With r²SCAN, we obtain for MgVRh₂ (space group P4/mmm) a volume of 14.2 Å³/atom.
Calculations on CsGaSe₂-mC64 with HSE06 yield a theoretical least direct gap of 2.89 eV and a theoretical band gap with spin-orbit coupling of 2.81 eV.
Calculations on RbNaNpBr6 (space group P-31c) with r²SCAN+U yield an electrons per atom (filled shells, Rb 4p) of 6.0, a band centre from the valence band top (filled shells, Rb 4p) of -9.08 eV, an electrons per atom (filled shells, Np 6d) of 2.2, an electrons per atom (filled shells, Np 5f) of 3.8, a band centre from the valence band top (filled shells, Np 5f) of -0.87 eV and an electrons per atom (filled shells, Br 4p) of 5.4.
With r²SCAN with HSE06's shift, we obtain for amorphous Si₀.₈₆Ba₀.₁₄O₀.₂₂₃N₁.₀₉₁ (remark: a learned potential made the glass) a theoretical Tauc gap of 4.490 eV and a refractive index at 633 nm of 1.934.
Calculations on Fe₂RuIr₉ (space group P4/mmm) with r²SCAN yield a states at the Fermi level per eV per atom of its element (Fe 3d) of 0.55, a states at the Fermi level per eV per atom of its element (Ru 4d) of 0.94 and a states at the Fermi level per eV per atom of its element (Ir 5d) of 0.71.
Calculations on Ni6RuGa (space group Fmmm) with r²SCAN yield a quadrupole coupling size (Ga) of 20.7 MHz and a highest NQR line (Ga) of 10.7 MHz.
Calculations on TaMoCo₃Al₃ (space group Pmm2) with HSE06 (remark: doubtful: it includes the strain energy of another functional's geometry) yield an energy of formation of -0.19 eV/atom.
With MACE-MPA-0 (machine-learned potential), we obtain for Mg₃Hg₄S₅Se₂ (space group R3m) an energy of formation of -0.65 eV/atom.
With r²SCAN, we obtain for cubic BaSnO3 (space group Pm-3m) (at 300 K) a frequency below which heat is carried in 100 nm grains (50%) of 140 cm-1 and a frequency below which heat is carried in 100 nm grains (90%) of 293 cm-1.
Calculations on C₂H₂O₄Pb (space group P2₁2₁2₁) with r²SCAN with spin–orbit coupling yield a valence spin splitting of 0.00 meV and a conduction spin splitting of 92 meV.
With r²SCAN, we obtain for Ir₄Ge₅ (space group P2₁/m) a states at the Fermi level per eV per atom of its element (Ir 5d) of 0.19, a states at the Fermi level per eV per atom of its element (Ge 4s) of 0.022 and a states at the Fermi level per eV per atom of its element (Ge 4p) of 0.096.
Calculations on a two-dimensional crystal of LaTlI (space group P3̄m1) (1L) with r²SCAN+D3(BJ) yield a surface ionization energy of 4.13 eV.
Calculations on the ruthenium diarsenide (010)/indium nitride (101̄0) interface with r²SCAN+rVV10 yield a work of separation of 1.08 J/m², a shortest distance across of 1.89 Å and an interface dipole of 0.37 eV.
With r²SCAN+rVV10, we obtain for V₃InSb₅ (space group P6/mmm) a field gradient Vzz (V) of -6.20 ×10²¹ V/m², a field gradient's asymmetry (V) of 0.72, a quadrupole coupling size (V) of 7.79 MHz, a highest NQR line (V) of 1.58 MHz, a field gradient Vzz (In) of -3.57 ×10²¹ V/m² and a field gradient's asymmetry (In) of 0.53.
Calculations on NbSbO₄ (space group C2/c) with HSE06 yield a theoretical least direct gap of 3.33 eV. Measurements on NbSbO4 (Pna21) find a band gap of 3.1 eV (powder, diffuse reflectance).
With r²SCAN with HSE06 band edges, we obtain for strontium monosilicide/silicon(110), with Te segregated at the interface (remark: this method failed its lab check) an electron barrier of 0.52 eV and a hole barrier of 0.60 eV.